Within r²SCAN+rVV10, C3H5KN2O5 [Pnnm] is found to have an electron occupation of the 3p subshell per potassium atom of 6.0, a band center ε_3p − E_VBM of occupied K states of -11.14 eV, an electron occupation of the 2p subshell per carbon atom of 1.8, a band center ε_2p − E_VBM of occupied C states of -6.11 eV, an electron occupation of the 2p subshell per oxygen atom of 4.8 and a band center ε_2p − E_VBM of occupied O states of -2.96 eV.
BaSeO4 [P21/c, No. 14] (at 300 K) was studied in DFT-r2SCAN, where its median MFP of heat-carrying phonons equals 9.4 nm, its median speed of heat-carrying phonons equals 1.9 km/s and its median relaxation time τ of the heat carriers equals 4.3 ps.
Within DFT-r2SCAN, LiPtGa2 [Fm-3m] is found to have a bulk modulus B_0 of 120 GPa.
Within DFT-r2SCAN, SrCa2WN4 [Pbca, No. 61] (at 600 K) is found to have a phononic part of the thermal conductivity of 1.3 W/mK, a phonon thermal conductivity of the isotopically pure crystal of 1.3 W/mK, a lattice thermal conductivity of a polycrystal with 100 nm grains of 1.2 W/mK, a phonon thermal diffusivity D_ph of 0.57 mm²/s, a constant-volume volumetric heat capacity ρc_v of 2.31 MJ/(m³ K) and a heat-capacity-weighted mean anharmonic linewidth relative to frequency (%) of 5.7.
Within r²SCAN+U+rVV10, C5H18N2O21Se6V3 [P1, No. 1] is found to have an average Bader volume of N of 10.5 Å^3, an average Bader volume of H of 4.1 Å^3, an average Bader volume of V of 7.6 Å^3, an average Bader volume of C of 8.3 Å^3, an average Bader volume of O of 15.3 Å^3 and an average Bader volume of Se of 15.4 Å^3.
O-site F (F_O) in tetragonal LaVO4 [I41/amd, No. 141] was studied in DFT-HSE06, where its transition level ε(+/0) measured from the VBM equals 3.07 eV and its transition level ε(+/0) measured down from the CBM equals 1.51 eV.
Within DFT (LDA), HfCdGa2 [P4/mmm] is found to have a D(E) averaged from about 0.2 eV below to about 0.2 eV above E_F of 0.328 states/eV per atom and an average band velocity magnitude at E_F of 7.545 10⁵ m/s.
Within DFT-PBEsol, Be2PN3 [Cmc21, No. 36] (at 2.5 GPa) is found to have a static dielectric constant κ of 9.
Within DFT-r2SCAN, YAg3Zn8 [P3m1] is found to have an ε′(633 nm) of -15 and an imaginary dielectric function ε_2(633 nm) of 25.
Within DFT-r2SCAN, BaRu2O6 [P-31m, No. 162] is found to have an elastic stiffness constant C11 of 203 GPa, an elastic stiffness constant C12 of 113 GPa, an elastic stiffness constant C13 of 60.7 GPa, an elastic stiffness constant C33 of 103 GPa, an elastic stiffness constant C44 of 34.2 GPa and an elastic stiffness constant C15 of 14.8 GPa.
Au2In [Cmcm, No. 63] was studied in DFT-PBEsol, where its min. optical phonon freq. at Γ (imag. as negative) equals -32.20 cm^-1.
Within r²SCAN+rVV10, C14H14CuN8O12 [P-1, No. 2] is found to have an electron effective mass along the c axis of 22 m_0.
V5Mn4Ru [P4/mmm, No. 123] was studied in DFT-r2SCAN, where its σ_abs/V for a small spherical nanoparticle in water at λ = 400–700 nm equals 10 μm²/μm³ and its σ_abs/V for a small spherical nanoparticle in water at λ = 700–1350 nm equals 4.8 μm²/μm³.
Within HSE06 + SOC, p-type carriers in In2F3 [C2/m, No. 12] is found to have a peak thermoelectric power factor per relaxation time at 300 K of 6.9 ×10¹⁰ W/(m K² s), a peak thermoelectric power factor per relaxation time at 600 K of 17 ×10¹⁰ W/(m K² s) and a peak thermoelectric power factor per relaxation time at 900 K of 26 ×10¹⁰ W/(m K² s).
Within r²SCAN+rVV10, the fcc Pt(111)/rhombohedral ZnGeO3(0001) interface is found to have a minimum atom–atom distance between film and substrate of 2.63 Å and an interface dipole Δ of 0.773 eV.
Within DFT-r2SCAN, Sr2LaAu3 [Cmmm, No. 65] is found to have a shear modulus G of 20.7 GPa, an elastic modulus (E) of 54.6 GPa, a Poisson's coefficient ν of 0.32, a density of 9.12 g/cm^3, an incompressibility K of 49.3 GPa and a universal anisotropic index of 0.07.
Within DFT-r2SCAN, Zr4C3 [C2/m] is found to have an elastic stiffness constant C44 of 119 GPa, an elastic stiffness constant C55 of 118 GPa, an elastic stiffness constant C66 of 101 GPa, an elastic stiffness constant C15 of 3.0 GPa, an elastic stiffness constant C25 of 2.0 GPa and an elastic stiffness constant C35 of -11.4 GPa.
Within DFT-r2SCAN, Mg6NiRh5 [Immm, No. 71] is found to have an electron–phonon coupling constant times mean square phonon energy of 60 meV² and an ω_log (r2SCAN, with any SOC correction) of 15.1 meV.
Within DFT-r2SCAN, MgCrRu2 [P4/mmm] is found to have a bulk resistivity times mean free path along the axis where the product is largest of 56.7 ×10⁻¹⁶ Ω m².
clinopyroxene MgGeO3 was studied in DFT-r2SCAN, where its r²SCAN energy gap without spin-orbit interaction equals 3.45 eV. Experiment gives MgGeO3 (Pbca) an optical gap of 5.68 eV (polycrystal, 295 K, diffuse reflectance).
SrCaSnO4 [Cmcm, No. 63] was studied in vdW-DF2 (remark: doubtful: it includes the strain energy of another functional's geometry), where its formation energy per atom equals -2.6 eV/atom.
Within r²SCAN+U, CaY3Ti4O12 [P1, No. 1] is found to have a pressure coefficient of the band gap dE_g/dP of -19.4 meV/GPa, a theoretical hydrostatic deformation potential of the gap (dE_g/dlnV) of 3.50 eV, a d ln μ/d ln V of the magnetic moment μ of 0.43 and an incompressibility K of 181 GPa.
Within PET-OMat-S (machine-learned potential), Ir7Pt [Fmm2] is found to have a volume of 15 A^3/atom.
MoCu [Pm-3m, No. 221] was studied in vdW-DF3-opt1, where its volume equals 13 A^3/atom.
Ba5Ga3Al2Sn [P-6m2, No. 187] was studied in DFT-r2SCAN, where its Ba 5d contribution to N(E_F) in states per eV per Ba atom equals 0.49, its Ga 4s contribution to N(E_F) in states per eV per Ga atom equals 0.011, its Ga 4p contribution to N(E_F) in states per eV per Ga atom equals 0.24, its Al 3p contribution to N(E_F) in states per eV per Al atom equals 0.38, its Sn 5s contribution to N(E_F) in states per eV per Sn atom equals 0.012 and its Sn 5p contribution to N(E_F) in states per eV per Sn atom equals 0.21.
Within DFT-r2SCAN, Pd2NiSn4 [R-3m, No. 166] (+4.5% uniaxial strain along [1-100], other dimensions held) is found to have a mean nearest-neighbour distance of 2.668 Å.
Within a dielectric-dependent hybrid + SOC, the AgSbO3–KxNa1−xNbO3 (x = 0.5) heterointerface on SrTiO3(001) (remark: this method failed a lab check: barrier for electrons) is found to have a CBO (K0.5Na0.5NbO3 relative to AgSbO3) of 1.411 eV.
Within r²SCAN+rVV10 with HSE06 band edges, orthorhombic Ba2PdF6(100) grown on tetragonal CdZnTe2(001) [zincblende (100)] is found to have a VBO (Ba2PdF6 relative to CdZnTe2) of -3.07 eV and a CBO (Ba2PdF6 relative to CdZnTe2) of -0.57 eV.
BiMnOsO6 [P42nm, No. 102] was studied in r²SCAN+U, where its DOS at the Fermi level (SOC included) equals 0.26 per eV per atom.
A (0001) slab of TlScSe2 [R-3m, No. 166] was studied in DFT-r2SCAN, where its VBM depth below vacuum equals 4.0 eV.
V2Mn3Ga [Cmmm, No. 65] was studied in DFT-r2SCAN, where its nearest-neighbour V–Mn distance equals 2.57 Å and its nearest-neighbour Mn–Ga distance equals 2.61 Å.
PtAuAl2 [Fm-3m] was studied in AM05, where its D(E) averaged from about 0.2 eV below to about 0.2 eV above E_F equals 0.254 states/eV per atom and its average band velocity magnitude at E_F equals 11.23 10⁵ m/s.